First-principles data

| formula | symmetry | functional | remark | result | experimental value |
|---|---|---|---|---|---|
| C5H4N2O7U | P21/c | r2SCAN+rVV10 | - | mean Bader charge (U) 3.09 e; mean Bader charge (C) 0.89 e; mean Bader charge (O) -1.15 e; mean Bader charge (N) -0.76 e; mean Bader charge (H) 0.50 e | - |
| lanthanum chromate(V) (LaCrO4) | I4_1/amd, no. 141 | HSE06 | - | sizes of the largest moments within atomic spheres (Cr) 0.77 μB | - |
| tetragonal WCaO$_4$ | - | rev-vdW-DF2 | - | isotropic shear modulus 35.9 GPa; isotropic Young's modulus 93.8 GPa; isotropic Poisson's ratio 0.307; elastic constant C11 146 GPa; elastic constant C12 64.5 GPa; elastic constant C13 46.3 GPa | shear modulus 37.4 GPa (scheelite, single crystal, 298 K, isotropic average), Young's modulus 96 GPa, Poisson's ratio 0.299 (tetragonal, 293 K, Hill average of measured adiabatic single-crystal elastic constants), C11 141 GPa (scheelite, single crystal, 298 K), C12 63.5 GPa (300 K, ultrasound velocities), C13 56.2 GPa (at 300 K) |
| SnZn$_2$Mg$_6$ | #71 | r2SCAN | - | states at Fermi level with spin-orbit coupling 0.36 per eV per atom | - |
| Sr2CaPd4Sb3 | P-4m2 | r2SCAN | - | field gradient Vzz (Sr) 2.34 ×10²¹ V/m²; field gradient's asymmetry (Sr) 0.13; quadrupole coupling size (Sr) 17.3 MHz; highest NQR line (Sr) 2.88 MHz; field gradient Vzz (Ca) 3.52 ×10²¹ V/m²; field gradient's asymmetry (Ca) 0.00 | - |
| SrAgS$_2$O$_8$ | #2 | r2SCAN | - | mean on site force constant (Ag) 153 N/m; mean on site force constant (Sr) 62 N/m; mean on site force constant (S) 1159 N/m; mean on site force constant (O) 345 N/m | - |
| SnAlAg | #2 | HSE06 | - | calculated band gap 0.00 eV | - |
| Mg$_2$AmH$_6$ | #123 | r2SCAN | - | formation energy -0.38 eV/atom | - |
| NbTi$_2$Zr | #123 | r2SCAN | The state that began with all its spins parallel has lost its moments, and lies 68 meV per spin above this order in r2SCAN, which is far less than parallel spins do in the model. So its spins don't follow the model, and none of these values can be relied on | mean spins with what they induce (Ti) 1.84 μB | - |
| Zr2TiSe6 | C2/m | r2SCAN+rVV10 | - | energy above hull 16 meV/atom; cohesive energy 5.14 eV/atom; density 5.30 g/cm³ | - |
| Br10 Co1 Pr6 | P-1 | r2SCAN+rVV10 | - | shear modulus 10.0 GPa; Young's modulus 25.6 GPa; Poisson ratio 0.27; density 4.92 g/cm³; hydrostatic bulk modulus 18.0 GPa; universal anisotropy index 2.7 | - |
| Ac$_2$TeSF$_2$ | #164 | r2SCAN | - | energy above hull 8 meV/atom; cohesive energy 5.66 eV/atom; density 7.53 g/cm³; formation energy with spin-orbit coupling -3.312 eV/atom | - |